Crystal	Symmetry	Case	Functional	Remark	Result	measured
Ru₃HfC	Pm3̄m	-	DFT (PBEsol)	-	calculated band gap Eg 0.00 eV	-
Ta₂Se	P4/nmm	-	r²SCAN+rVV10	-	ρ 12.94 g cm⁻³; energy above the convex hull of competing phases -15 meV/atom; E_coh 7.00 eV per atom; density of states at the Fermi level 0.62 per eV per atom	-
K	P6₃/mmc	-	r²SCAN+rVV10	-	volume 75.0 Å^3/atom	K (Im-3m): volume 71.77 Å³/atom (66 K, diffraction)
VCrMnS₃	Cc	-	DFT (r2SCAN)	-	ρ 4.31 g cm⁻³; E_coh 4.44 eV per atom	-
Al₃P₂Sb	I4̄m2	under biaxial strain of +0.8% in the (001) plane	HSE06@PBE	-	calculated minimum direct energy gap 1.840 eV	-
PdYAs	P6₃/mmc	-	DFT (r2SCAN)	-	ρ 7.47 g cm⁻³; E_coh 4.99 eV per atom; density of states at the Fermi level 0.235 per eV per atom	-
CuAlS₂ grown at 925 °C (anion share 1, Cu share 1) with Be at a doping level of 10^16.5 cm⁻³	-	-	r²SCAN	in holes, at the solubility limit	log10 of the doping limit in cm⁻³ 21.27	-
LaNa₃I₆	C2	-	r²SCAN+rVV10	-	volume 38.9 Å^3/atom	-
Pt₃HfS₇Se	P3m1	P = 4.5 GPa	DFT-LDA	-	calculated band gap Eg 0.00 eV	-
TiZnN₂	Pna2₁	-	DFT (PBE)	-	bulk modulus K 155 GPa	-
In₃P₂As	I4̄m2	-	DFT (PBEsol)	-	bulk modulus K 63 GPa	-
TiNi₂O₄	Fd3̄m	-	r²SCAN+U	-	magnetic moment 0.57 Bohr magnetons per atom	-
B1 LiBr	-	P = 5 GPa	DFT (PBEsol)	-	cell length a 5.181 angstrom; ρ 4.147 g cm⁻³; mean NN distance 2.591 angstrom; smallest first-neighbour distance of lithium 2.591 angstrom; longest center-to-vertex distance in the Li coordination polyhedron 2.591 angstrom; volumetric strain -12.16 %	LiBr (Fm-3m) at ambient pressure: density 3.464 g/cm³ (298 K, given as specific gravity); LiBr (NaCl structure, Fm-3m) at ambient pressure: a = 5.49 Å (x-ray diffraction)
HfZrN2	P4/mmm	neutral N vacancy (next to 4 Hf and 2 Zr), 32-atom cell	DFT (PBE)	-	N(E) within ~0.4 eV of EF 0.343 states/eV per atom	-
Al₂BAs₃	I4̄m2	under biaxial strain of -0.5% in the (110) plane	DFT (PBEsol)	without LO-TO splitting	maximum zone-center phonon frequency (no LO-TO splitting) 584 cm^-1	-
Ga₂Y	P6/mmm	under biaxial strain of +3.6% in the (0001) plane	DFT (PBEsol)	-	volume 20.0 Å^3/atom	unstrained Ga2Y (P6/mmm): volume 21.05 Å³/atom (diffraction)
AlN	-	under uniaxial strain of +2% in the [112̄0] direction	DFT (PBEsol)	-	lowest Γ-point phonon frequency excluding acoustic modes (imaginary reported as negative) 234.1 cm^-1; mean κ_lat (T = 300 K) 283.3 W/(m K); κ_lat ⊥ c at 300 K 293.4 W/(m K); lattice thermal conductivity parallel to c (300 K) 263.1 W/(m K); isotopically pure lattice thermal conductivity κ_pure at 300 K, averaged over x, y and z 283.6 W/(m K)	unstrained AlN (P63mc): thermal conductivity 260 W/(m K) (substrate ceramic), thermal conductivity 285 W/(m K) (300 K), thermal conductivity 180 W/(m K) (substrate ceramic)
Ru₂Y₇N₄	I4/mmm	-	r²SCAN+rVV10, from the Fermi surface	-	⟨ωp⟩ 3.46 eV	-
AlB2-type TiB₂	-	[0001]–[11̄00] shear strain: +1.12%	DFT (PBEsol)	-	lowest Γ-point phonon frequency excluding acoustic modes (imaginary reported as negative) 515.1 cm^-1	-
Rb₃CsF₄	Pm3̄m	-	DFT (PBE)	-	effective mass of electrons 0.46 mₑ	-
Bi₂Se₂Te	-	2D sheet, ε_biax = +0.8% in plane	RPBE+D3	-	EA 4.80 eV	-
Au₂Mg₄P₃	R3̄m	-	DFT (r2SCAN)	-	volume 20.6 Å^3/atom	-
Sn₂ZnGd	P4/nmm	-	DFT (r2SCAN)	-	magnetic moment 0.00 Bohr magnetons per atom	-
GaCo₄Y₄	C2/m	-	PBEsol+DMFT at 600 K with a fixed double counting, paramagnetic	-	paramagnetic DMFT band gap 0.0 eV; ratio of the DMFT effective mass to the band mass 1.5; electronic specific heat coefficient γ per formula unit from dynamical mean-field theory 39.4 mJ/(mol K²); largest instantaneous local magnetic moment along one axis from DMFT 1.47 μB; maximum single-axis long-lived local moment of the paramagnetic phase from DMFT 0.4 μB	-
Mn₂Cu₃K₃O₁₀	Cm	-	r²SCAN+U	-	formation energy per atom -1.45 eV per atom	-
Ge₅Si	P3m1	-	PET-OMAD-S (machine-learned potential)	-	mean κ_lat (T = 300 K) 32.91 W/(m K); κ_lat ⊥ c at 300 K 35.13 W/(m K); lattice thermal conductivity parallel to c (300 K) 28.45 W/(m K); isotopically pure lattice thermal conductivity κ_pure at 300 K, averaged over x, y and z 36.73 W/(m K)	-
Pt5Si2	I4/mcm	(102) surface	DFT (r2SCAN)	-	work function Φ 5.27 eV	-
Be₂BrF₃	P2₁	-	DFT (r2SCAN)	-	formation energy per atom -2.90 eV per atom	-
AuIn2	Fm-3m	at 3 GPa	DFT (PBEsol)	-	cell length a 6.445 angstrom; ρ 10.58 g cm⁻³; mean NN distance 2.791 angstrom; smallest first-neighbour distance of indium 2.791 angstrom; longest center-to-vertex distance in the In coordination polyhedron 2.791 angstrom; volumetric strain -3.545 %	AuIn2 (CaF2 type, Fm-3m) at ambient pressure: a = 6.51 Å; AuIn2 (Fm-3m) at ambient pressure: density 10.3 g/cm³
GaYN₂	P4̄m2	-	DFT (PBEsol)	-	lowest Γ-point phonon frequency excluding acoustic modes (imaginary reported as negative) 161.3 cm^-1; mean κ_lat (T = 300 K) 21.31 W/(m K); κ_lat ⊥ c at 300 K 25.98 W/(m K); lattice thermal conductivity parallel to c (300 K) 11.97 W/(m K); isotopically pure lattice thermal conductivity κ_pure at 300 K, averaged over x, y and z 21.52 W/(m K)	-
Ag₄Mg₂BaSi₂	P4/mmm	-	DFT (PBEsol)	-	electron-phonon resistivity at 300 K along the direction of highest conductivity 14.79 μΩ·cm; maximum-to-minimum directional resistivity ratio 1.15; phonon-limited electrical resistivity at 77 K from the Ziman formula 2.64 μΩ·cm; temperature coefficient of the phonon-limited resistivity at 300 K 0.363 % per K; Drude relaxation time at 300 K 13.3 fs; ħω_p (PBEsol) 4.87 eV	-
ZrPbTe	P4/nmm	-	DFT (r2SCAN)	-	calculated band gap Eg 0.00 eV	-